compound; space group; system; method; remark; calculated VBM–CBM gap [eV]; lab value
trigonal CsAgSnF6; P312; -; HSE06 hybrid DFT; -; 4.64; -
CaMgAuIn; -; (110) surface slab, thickness ≈ 12 Å, indices referred to the ordered cell, Al substituted for the outermost In; HSE12s; -; 0.00; -
tetragonal Mg2AgInSe4; I-42m; pressurized to 2 GPa; r2SCAN+D4; -; 1.81; -
NaSiS2; P2/m; -; r2SCAN+rVV10; -; 2.13; -
keatite SiO2; -; -; HSE06 hybrid DFT; -; 7.57; SiO2 (phase not stated): band gap 9.0 eV (indirect)
Cu4AgAu5; P4/mmm; -; HSE06 hybrid DFT; -; 0.00; -
trigonal Y6O6TeS2; P-31m; lattice parameters set to Sm6O6TeS2 values; DFT (PBEsol); -; 1.81; -
C3H14FInN2O6P2; P-1; -; HSE06 hybrid DFT; -; 6.89; -
rhombohedral TlBiS2; R-3m; -; HSE06+D3; -; 0.74; band gap 0.4 eV
monoclinic S; Cc; -; HSE06 hybrid DFT; -; 2.91; S (Fddd): band gap 2.6 eV (300 K)
orthorhombic Nb2Ni3P4; Pnma; -; r2SCAN+rVV10; -; 0.00; -
trigonal CsMgRhCl6; P312; -; HSE06 hybrid DFT; -; 3.64; -
alpha-SnSe; -; -0.8% uniaxial deformation along [100]; GW (G₀W₀@r2SCAN); -; 1.06; unstrained SnSe (Pnma): band gap 0.9 eV (approximate)
PdSSe; Pbca; random alloy; HSE06 hybrid DFT; -; 0.81; undoped PdSSe (PdS2 type): band gap 0.65 eV
leningradite PbCu3V2O8Cl2; -; -; HSE06 hybrid DFT; -; 2.76; -
trigonal TbY2AuZn2; P-3m1; -; DFT (PBEsol); -; 0.00; -
triclinic C15H11NO2S; P-1; -; r2SCAN+rVV10; -; 2.56; -
Hf2Nb3Mo; Cmmm; -; r2SCAN+D3(BJ)-ATM; -; 0.00; -
Ba2ZnOsO6; Fm-3m; -; r2SCAN meta-GGA; -; 0.00; -
tetragonal TbFeGe; P4/nmm; -; r2SCAN meta-GGA; 4f levels left out; 0.00; -
monoclinic Sr2Nb2O7; P2_1; -; HSE06 hybrid DFT; -; 4.30; Sr2Nb2O7 (layered perovskite, Cmc21): band gap 3.9 eV
triclinic C20H26N4O6; P-1; -; HSE06 hybrid DFT; -; 4.32; -
Cd4Zn3S6Se; R3m; -; r2SCAN meta-GGA; -; 1.20; -
cubic Cs2LiAlCl6; Fm-3m; +0.75% (111) biaxial strain; HSE06 hybrid DFT; -; 5.31; -
M-YTaO4; C2/c; -; HSE06 hybrid DFT; -; 5.75; band gap 5.0 eV (transmittance)
tetragonal Rh3Al(100) surface; I4/mmm; t_film = 7.6 Å; HSE06 hybrid DFT; -; 0.00; -
monoclinic Rb3CuO2; P2_1/c; -; HSE06 hybrid DFT; -; 3.00; -
21H-SiC; -; +1.5% (0001) biaxial strain; HSE06 hybrid DFT; -; 2.41; unstrained SiC (phase not stated): band gap 3.3 eV
TaIrSi; F-43m; -; DFT (PBEsol); -; 0.74; -
BiScGeTe4; Pnma; -; HSE06 hybrid DFT; -; 0.78; -
orthorhombic LiCuVO4; -; -; r2SCAN0; -; 4.48; optical gap 2.15 eV (single crystal, along b, ellipsometry on cooling)
triclinic In7N3Sb2As2; P1; pressurized to 1.5 GPa; r2SCAN meta-GGA; -; 0.00; -